GaAlO3 (R3m), sheet, 1 layer; PBE0@PBE; theoretical direct band gap: 4.604 eV; vs experiment: GaAlO3 (alloy, R-3c): band gap 6.45 eV (film, XPS energy-loss onset)
zinc blende HfC; GW (G0W0@PBE) (remark: doubtful: the step to a band edge, which was taken from another method's bands, may not hold here); theoretical direct band gap: 0.496 eV